Computed values

Crystal	Symmetry	System	measured	Theory	Remark	Result
Ce2CoRu3	No. 166	-	-	r²SCAN	-	electrons per atom (filled shells, Ru 4d) 7.3; band centre from the Fermi level (filled shells, Ru 4d) -2.32 eV
PbZrO3	No. 148	-	PbZrO3 (Pbam): density 8.3 g/cm³	r²SCAN+rVV10	-	energy above hull 89 meV/atom; cohesive energy 6.23 eV/atom; density 7.00 g/cm³; formation energy with spin-orbit coupling -2.646 eV/atom
Au(100) [Fm-3m]/In4Se3(010) [Pnnm] junction	-	-	-	r²SCAN+rVV10	-	shortest distance across 2.58 Å; interface dipole 0.649 eV
LuCu4In(11-20)	No. 186	-	-	r²SCAN	-	surface energy 1.63 J/m²
MnCoGe	No. 189	-	-	r²SCAN	-	colour CIELAB (L*) 78; colour CIELAB (a*) 0.00; colour CIELAB (b*) 0.00; colour CIELAB (C*) 0.00
CuAgP2N4	No. 82	1 + 1 superlattice	-	PET-OMat-S+D3(BJ) (machine-learned potential)	-	formation energy -0.20 eV per atom
MnRu6Si5(010)	No. 65	outermost layer Ru2Si2, subsurface MnRu2Si	-	r²SCAN	-	surface energy 1.83 J/m²
RbVF4	No. 65	-	-	r²SCAN+U	-	largest spin moment within a sphere 1.50 μB
YB4	No. 127	-	density 4.36 g/cm³ (tetragonal, theoretical (X-ray) density)	revTPSS	-	density 4.39 g/cm³; states at Fermi level 0.10 per eV per atom
C21H15BrOS	P-1	-	-	r²SCAN+rVV10	-	energy above hull 189 meV/atom; cohesive energy 5.26 eV/atom; density 1.63 g/cm³
BeGePSb	No. 9	-	-	HSE06	-	transverse speed of sound in a polycrystal 3.442 km/s; elastic Debye temperature 410.8 K
LiRhGa2	Fm-3m	-	electron–phonon coupling constant 0.52 (polycrystal, by McMillan's formula, inverted McMillan formula from Tc and the Debye temperature)	r²SCAN	doubtful: two programs disagree under PBEsol	electron-phonon coupling constant λ 0.783
TiS	P63/mmc	-	-	HSE06	without LO-TO splitting	highest zone-center phonon frequency 355 cm⁻¹
ZnHfN2	P3m1	-	-	r²SCAN+rVV10	-	mean electron effective mass 1.05 electron masses
Cs3LaAc2O6	No. 12	-	-	HSE06	-	calculated band gap 3.81 eV
amorphous Si85Al15 oxynitride with 52% N	-	-	-	r²SCAN+rVV10	a learned potential made the glass	density 2.86 g/cm³
K3AuO(110) [Pm-3m]/Ba3W2O9(01-12) [R-3c] junction	-	-	-	r²SCAN+rVV10	-	work of separation 0.65 J/m²; shortest distance across 2.34 Å; interface dipole -1.63 eV
BaZnBe2F8	No. 12	-	-	r²SCAN shifted to the HSE06 gap	-	onset of direct absorption at 1 per μm 9.27 eV; calculated onset above band gap 0.77 eV; onset of direct absorption at 10 per μm 10.20 eV; direct absorption at 589 nm 0.00 per μm; efficiency of an ideal solar cell 0.5 μm thick by direct absorption 0.0 %
Na3Tm2ScTe6	No. 12	-	-	r²SCAN+rVV10	-	formation energy -1.50 eV per atom
La6AsP3Se2	No. 5	-	-	HISS+SOC	-	calculated band gap 0.00 eV
Hg4Br3Cl3I2	No. 42	-	-	HSE06+D3(BJ)	-	volume 31.9 Å³ per atom
Al2Se3	No. 62	-	-	r²SCAN	-	mean Bader basin volume (Al) 6.0 Å³; mean Bader basin volume (Se) 35.9 Å³
TiRh2Pd	P4/mmm	-	-	r²SCAN	-	density of states within about 0.4 eV of the Fermi level 0.800 states/eV per atom
CaPdF4	I4/mcm	at 300 K	-	r²SCAN	-	cubic forces at classical thermal displacements percent of harmonic 20; four phonon percent of heat carrying phonons scattering 6; tunnelling percent of conductivity 7